Experimental results

| formula | unit cell volume, measured |
|---|---|
| BaB4Sb2O12 (C2/c, Z = 4, 293 K, diffraction) | 894.4 Å³, or 11.77 Å³ per atom |
| Sr3Cr2O8 (trigonal R-3m, R-3m, hexagonal axes, 39 atoms per cell, single crystal, earlier single-crystal diffraction) | 541.7 Å³, or 13.89 Å³ per atom |